Hf5Si4 (Zr5Si4 type, P41212, Z = 4) | experimental | cell volume V 635.9 Å³, or 17.66 Å³ per atom
HoB4 (P4/mbm, Z = 4, 295 K, synchrotron powder XRD) | experimental | cell volume V 201.2 Å³, or 10.06 Å³ per atom
C6H11O6N15 (P-1, Z = 2, 104 K, diffraction) | experimental | cell volume V 755.4 Å³, or 9.94 Å³ per atom
Fe2NiSi (inverse Heusler, Hg2CuTi type, F-43m, 16 atoms per cell, XRD refinement) | experimental | cell volume V 182.4 Å³, or 11.40 Å³ per atom
C7H8N2O2 (Cc, 76 atoms per cell, 150 K, diffraction) | experimental | cell volume V 726.6 Å³, or 9.56 Å³ per atom
Tm2Pd2Pb (P4/mbm, 10 atoms per cell, diffraction) | experimental | cell volume V 213 Å³, or 21.30 Å³ per atom
LaNiSi (I41md, Z = 4, powder XRD) | experimental | cell volume V 246 Å³, or 20.50 Å³ per atom
Sr2CoReO6 (I4/m, 20 atoms per cell, powder, neutron diffraction) | experimental | cell volume V 246.1 Å³, or 12.30 Å³ per atom
LaIO (P4/nmm, Z = 2, diffraction) | experimental | cell volume V 156.7 Å³, or 26.12 Å³ per atom
Zr2NiP2 (hexagonal Zr2NiP2 type, P63/mmc, 10 atoms per cell, 300 K, powder XRD) | experimental | cell volume V 158.8 Å³, or 15.88 Å³ per atom
MgGeO3 (R-3, hexagonal axes, 30 atoms per cell, 298 K, X-ray powder diffraction) | experimental | cell volume V 290.1 Å³, or 9.67 Å³ per atom
Pt2Ge (C22, P-62m, Z = 3) | experimental | cell volume V 135.6 Å³, or 15.07 Å³ per atom
FePH4O6 (Pbca, 96 atoms per cell, 295 K, diffraction) | experimental | cell volume V 867.3 Å³, or 9.03 Å³ per atom
RbI (Fm-3m, 8 atoms per cell, diffraction) | experimental | cell volume V 393.7 Å³, or 49.21 Å³ per atom
Ho2InGe2 (P4/mbm, Z = 2, 120 K, diffraction) | experimental | cell volume V 218.1 Å³, or 21.81 Å³ per atom
Sn2Fe (C16 type, I4/mcm, Z = 4) | experimental | cell volume V 226.8 Å³, or 18.90 Å³ per atom